First-principles data

Al$_{2}$GaN$_{3}$ [P$\bar{3}$m1]
functional: HSE06
computed min. direct gap: 5.276 eV
lab value: Al2GaN3 (alloy, P63mc): band gap = 4.87 eV (film, optical transmittance and reflectance)

Tl$_{2}$(OH)Cl [P2$_{1}$/m]
functional: HSE06
computed band gap: 2.72 eV

GaP (gallium(III) phosphide), +1% biaxial strain in the (001) plane
functional: PET-OMAD-S+D3(BJ) (machine-learned potential)
V/N: 19.7 Å³/atom
lab value: unstrained GaP (F-43m): volume = 20.24 Å³/atom (diffraction)

Heusler LiPd$_{2}$Ge
functional: PBEsol
DOS near E$_{F}$ (about ±0.2 eV): 0.445 states/eV per atom
average band velocity magnitude at E$_{F}$: 7.158 10⁵ m/s

N2NaO2Sc3 [R-3m]
functional: r2SCAN
mass density: 3.92 g/cm3
cohesive energy per atom: 6.20 eV/atom

brucite MgH$_{2}$O$_{2}$, +1% biaxial strain in the (0001) plane
functional: GW (G₀W₀@LDA)
computed band gap: 7.51 eV

MgPd$_{3}$H [Pm$\bar{3}$m]
functional: PBEsol with the coupling to phonons
linear specific heat coefficient: 15.88 mJ/(mol K²)

ZrPtGe [F-43m]
functional: HSE06@PBE
computed band gap: 1.43 eV